{"formula": "Au1 Ca1 Li1", "sg": "Imm2, #44", "xc": "GGA-PBEsol", "remark": "without LO-TO splitting", "top optical phonon [cm-1]": 369}
{"formula": "TaO", "sg": "R-3m", "xc": "r²SCAN", "volume [Å³/atom]": 11.0, "expt.": "TaO (Fm-3m): volume 10.81 Å³/atom (diffraction)"}
{"formula": "Ag2 Ba1 F2 Sr1 Te2", "sg": "P4mm, #99", "xc": "r²SCAN", "strongest Raman line [cm-1]": 71, "strongest Raman line percent of area": 43, "strongest Raman line efficiency [×10⁻⁹ per cm per sr]": 590, "total Raman efficiency [×10⁻⁹ per cm per sr]": 1400, "mean electronic permittivity": 5.68}
{"formula": "K1 O12 Se2 V3", "sg": "P6_3, #173", "xc": "r²SCAN", "field gradient Vzz (K) [×10²¹ V/m²]": 0.81, "field gradient's asymmetry (K)": 0.00, "quadrupole coupling size (K) [MHz]": 1.19, "highest NQR line (K) [MHz]": 0.594, "field gradient Vzz (V) [×10²¹ V/m²]": -5.85, "field gradient's asymmetry (V)": 0.67}
{"formula": "Al1 Co1 Mn1 O4", "sg": "P4_122, #91", "xc": "r2SCAN+U", "electrons per atom (filled shells, Co 3d)": 7.2, "band centre from the valence band top (filled shells, Co 3d) [eV]": -3.48, "electrons per atom (filled shells, Mn 3d)": 4.9, "band centre from the valence band top (filled shells, Mn 3d) [eV]": -4.26, "electrons per atom (filled shells, Al 3p)": 0.6, "band centre from the valence band top (filled shells, Al 3p) [eV]": -5.77}
{"formula": "La2 Pt6 Sn1", "sg": "C2/m, #12", "xc": "r²SCAN", "elastic constant (C44) [GPa]": 31.3, "elastic constant (C55) [GPa]": 40.4, "elastic constant (C66) [GPa]": 57.3, "elastic constant (C15) [GPa]": 6.4, "elastic constant (C25) [GPa]": -10.2, "elastic constant (C35) [GPa]": 6.1}
{"formula": "Fe1 Mn1 Ni2", "sg": "P4/mmm, #123", "case": "1/1 superlattice", "xc": "MEAM (force field)", "remark": "not the ground state", "shear modulus (Hill average) [GPa]": 66.40, "Young's modulus (Hill average) [GPa]": 176.2, "elastic constant C11 [GPa]": 227.3, "elastic constant C12 [GPa]": 138.0, "elastic constant C13 [GPa]": 136.2, "elastic constant C33 [GPa]": 247.1}
{"formula": "Ca2 O20 Si8 Th1", "sg": "I422, #97", "case": "H interstitial (H_i)", "xc": "HSE06", "transition level above valence band (+1/-1) [eV]": 4.64, "transition level below conduction band (+1/-1) [eV]": 2.15}
{"formula": "Ge2 S1 Y3", "sg": "Immm, #71", "xc": "r²SCAN", "electrons per atom (filled shells, Y 4d)": 2.0, "band centre from the Fermi level (filled shells, Y 4d) [eV]": -2.23, "electrons per atom (filled shells, Ge 4s)": 1.4, "band centre from the Fermi level (filled shells, Ge 4s) [eV]": -7.68, "electrons per atom (filled shells, Ge 4p)": 3.1, "band centre from the Fermi level (filled shells, Ge 4p) [eV]": -1.26}
{"formula": "ordered In0.5Al0.5Cl2", "sg": "P2_1/c, #14", "xc": "derived from HSE06, and from the study of self-trapping (r2SCAN, with the carrier's self-interaction removed), with any spin-orbit correction", "computed band gap, with any spin-orbit shift, less the depth of the self-trapped hole's level [eV]": 2.01}
{"formula": "Cs2K2Cd3O5", "sg": "P-1", "xc": "r2SCAN shifted to the HSE06 gap", "refractive index at long wavelengths": 1.91, "electronic permittivity": 3.66, "refractive index at 589 nm": 2.01, "birefringence at long wavelengths": 0.046, "birefringence at 589 nm": 0.069, "onset of direct absorption at 1 per μm [eV]": 2.64}
{"formula": "Al1 C3 Hf2 Ta2", "sg": "P6_3/mmc, #194", "xc": "r²SCAN", "states at the Fermi level per eV per atom of its element (Hf 5d)": 0.20, "states at the Fermi level per eV per atom of its element (Ta 5d)": 0.57, "states at the Fermi level per eV per atom of its element (Al 3p)": 0.074, "states at the Fermi level per eV per atom of its element (C 2p)": 0.23}
{"formula": "Ni1 Pu1 Rb1 S3", "sg": "Cmcm, #63", "xc": "r²SCAN", "magnetisation [T]": 0.23}
{"formula": "As1 In3 P2", "sg": "Pmm2, #25", "xc": "PET-OMAD-S (machine-learned potential)", "lowest optical phonon at the zone centre (negative if imaginary) [cm⁻¹]": 43.22, "mean lattice thermal conductivity at 300 K [W/(m K)]": 26.54, "mean lattice thermal conductivity at 300 K with a single isotope of each element [W/(m K)]": 26.62}
{"formula": "Ga1 In3 P1 Sb3", "sg": "Pm, #6", "case": "under +1.5% shear between [001] and [010]", "xc": "SOGGA", "lowest optical phonon at the zone centre (negative if imaginary) [cm⁻¹]": 21.88}
{"formula": "Li2 Mg2 S6 U1", "sg": "C2/m, #12", "xc": "r²SCAN", "energy of formation [eV/atom]": -1.51}